Computed values

compound & symmetry & system & theory & result & experimental value \\
\hline
RbOH·2H2O & I4mm & - & r²SCAN+rVV10, harmonic, at constant volume & harmonic heat capacity at 298 K by r2SCAN 115.2 J/(mol K) & - \\
α-Mg3Sb2 & - & at p = 1 GPa & PET-OMAD-S (machine-learned potential) & min. optical phonon freq. at Γ (imag. as negative) 76.86 1/cm; average linear CTE at 300 K 15.85 ×10⁻⁶ K⁻¹; basal-plane linear expansion coefficient α⊥ at 300 K 10.23 ×10⁻⁶ K⁻¹; linear thermal expansivity along c at 300 K 27.08 ×10⁻⁶ K⁻¹; Grüneisen coefficient at a temperature of 300 K 1.440; Cp(300 K) 120.45 J/(mol K) & Mg3Sb2 (P-3m1) at ambient pressure: linear thermal expansion coefficient = 22.3 10⁻⁶/K (polycrystal, 300 to 773 K, dilatometry), heat capacity = 124 J/(mol K) (298 K); Mg3Sb2 (trigonal, CaAl2Si2-type, P-3m1) at ambient pressure: linear thermal expansion coefficient = 18.8 10⁻⁶/K (in the basal plane, 299 to 770 K, multi-temperature synchrotron powder XRD), linear thermal expansion coefficient = 24.2 10⁻⁶/K (along c, 299 to 770 K, multi-temperature synchrotron powder XRD) \\
Zr2PN & No. 194 & - & PET-MAD, quasi-harmonic to first order, at constant pressure (on a structure that the potential relaxed and DFT didn't) & MLIP-predicted specific heat at constant pressure at 300 K 87.2 J/(mol K) & - \\
LuLiCs2Cl6 & No. 225 & - & r²SCAN+rVV10, harmonic & r2SCAN vibrational entropy at 298 K 406 J/(mol K); r2SCAN minimum phonon frequency ω_min over cell-doubling modes (< 0 if imaginary) 38 1/cm; r2SCAN maximum zone-center phonon frequency without the nonanalytic correction 293 1/cm; avg. phonon freq. (DFT, r2SCAN) 134 1/cm; ZPVE (r²SCAN) 25.0 meV per atom; upper bound of the lowest-frequency phonon gap divided by its lower bound (r²SCAN including dispersion interactions, 1 without a gap) 1.33 & - \\